r2SCAN+U gives Zn2Fe(PO4)2 (space group P-1) a Curie Weiss temperature of -0.028 K.
r2SCAN predicts that Cs3Co2Br8 (space group R-3m) has a Curie Weiss temperature of -8.1 K.
r2SCAN+rVV10 predicts that PbRuF7 (space group P-1) has a Curie Weiss temperature of -13 K.
r2SCAN predicts that RhO2 (space group P42/mnm) has a Curie Weiss temperature of 120 K.
r2SCAN gives HfTaMnFe (space group P4mm) a Curie Weiss temperature of 294 K.
r2SCAN gives NiCu (space group Pmma) a Curie Weiss temperature of 170 K.
r2SCAN+rVV10 predicts that NiGa2S4 (space group P-3m1) has a Curie Weiss temperature of -36 K. Experimentally, it has a Curie-Weiss temperature of -80 K (from the magnetic susceptibility).
r2SCAN+U+rVV10 gives manganese hexafluorozirconate (space group C2/m) a Curie Weiss temperature of -1.2 K.
r2SCAN predicts that CrAlB4 (space group Immm) (remark: With all its spins parallel, the crystal lies 62 meV per spin above this order in r2SCAN, which is far less than in the model. So its spins don't follow the model, and none of these values can be relied on) has a Curie Weiss temperature of -714 K.
r2SCAN predicts that In2Cr2TiS6 (space group C2/m) has a Curie Weiss temperature of 56 K.
r2SCAN+rVV10 predicts that MnSn4Se5 (space group I4) has a Curie Weiss temperature of -75 K.
r2SCAN gives TaMnFe2C (space group P4/mmm) a Curie Weiss temperature of -1110 K.
r2SCAN+U+rVV10 gives Rb2AgVBr6 (space group C2/m) a Curie Weiss temperature of -0.93 K.
r2SCAN+U+rVV10 gives NiMn5Br12 (space group C2/m) a Curie Weiss temperature of -15 K.
r2SCAN+U predicts that Na3Li3CoCl8 (space group R-3m) has a Curie Weiss temperature of -4.8 K.
r2SCAN+U predicts that NaCr2Cl6 (space group C2/m) has a Curie Weiss temperature of 203 K.